Computed values

Calculations on P substituting for S (next to 3 Ba and 3 Ca) in Ba2CaS3 (P-3m1) (1 in 12) with r2SCAN yield a cell parameter a of 4.394 Å, a length of lattice vector c of 10.70 Å, a mean distance between the dopant and its 6 nearest neighbours of 3.108 Å and a relative change in mean atomic volume of 0.790 %.

With r2SCAN, we obtain for LaTi$_2$B$_2$ (I4/mmm, no. 139) a cell parameter a of 3.935 Å, a length of lattice vector c of 11.12 Å, a theoretical density of 4.944 g/cm3 and a mean nearest-neighbour distance of 2.473 Å.

Calculations on tantalum nickel sulfide (Cmcm, no. 63) with B3LYP (remark: it relaxed far from the starting structure) yield a cell parameter a of 3.489 Å, a lattice constant b of 21.523 Å and a length of lattice vector c of 15.378 Å. Experimentally, Ta2NiS5 (Cmcm) has a = 3.415, b = 12.146, c = 15.097 Å (orthorhombic, earlier experimental structure determination, on the paper's own axes).

With PBEsol, we obtain for Mn$_3$FePd$_2$ (P4/mmm, no. 123) a cell parameter a of 2.816 Å, a length of lattice vector c of 9.838 Å, a theoretical density of 9.229 g/cm3 and a mean nearest-neighbour distance of 2.540 Å.

Calculations on half-Heusler LaPdBi with optB88-vdW yield a cell parameter a of 6.944 Å. Experiment gives LaPdBi (F-43m) a = 6.82 Å.

Calculations on Fr$_3$TeSe (P$\bar{6}$, no. 174) with r2SCAN yield a cell parameter a of 9.877 Å, a length of lattice vector c of 6.084 Å, a theoretical density of 5.657 g/cm3, a mean nearest-neighbour distance of 3.506 Å and a ⟨d$_{NN}$⟩ for Se of 2.410 Å.

Calculations on the $\mathrm{Pd_{Se}}$ defect (site 3 of 3) in hafnium triselenide (P2$_1$/m, no. 11) (sublattice concentration 1/24) with r²SCAN+rVV10 yield a cell parameter a of 5.390 Å, a lattice constant b of 3.713 Å, a length of lattice vector c of 9.444 Å, a mean distance between the dopant and its 4 nearest neighbours of 2.809 Å and a relative change in mean atomic volume of -0.745 %.

Calculations on Sn$_6$S$_5$ (C2/m, no. 12) (uniaxial strain ∥ [001]: -0.8%) with r2SCAN yield a cell parameter a of 7.096 Å, a lattice constant b of 12.88 Å, a length of lattice vector c of 6.534 Å, a theoretical density of 5.249 g/cm3, a mean nearest-neighbour distance of 2.660 Å and a minimum first-shell distance around S of 2.631 Å.

Calculations on Nb$_{10}$Sn$_7$ (P$\bar{3}$1m, no. 162) with r2SCAN yield a cell parameter a of 8.268 Å and a length of lattice vector c of 5.637 Å.

With PBEsol, we obtain for BaGdS$_2$ (R$\bar{3}$m, no. 166) (-2.4% equibiaxial strain in (0001)) a cell parameter a of 3.991 Å, a length of lattice vector c of 21.54 Å, a theoretical density of 6.012 g/cm3, a mean nearest-neighbour distance of 2.850 Å, a minimum first-shell distance around Gd of 2.773 Å and a longest Gd–neighbour distance in the first coordination sphere of 2.773 Å.

Calculations on Ba3Cu2O5 (Immm) with r2SCAN yield a cell parameter a of 3.802 Å, a lattice constant b of 4.076 Å, a length of lattice vector c of 20.96 Å, a theoretical density of 6.329 g/cm3 and a mean nearest-neighbour distance of 2.184 Å.

Calculations on Cd3As2 (I41/acd) with rVV10 yield a cell parameter a of 12.932 Å and a length of lattice vector c of 26.114 Å. When it is measured, a = 12.67, c = 25.48 Å (α, body-centered tetragonal, single crystal, X-ray Weissenberg photographs).